Table 7. Electron affinity of some elements
Element	EA (kJ/mol)
Re	5.8
Ge	119
Se	195
Tl	31
Ne	unbound
W	79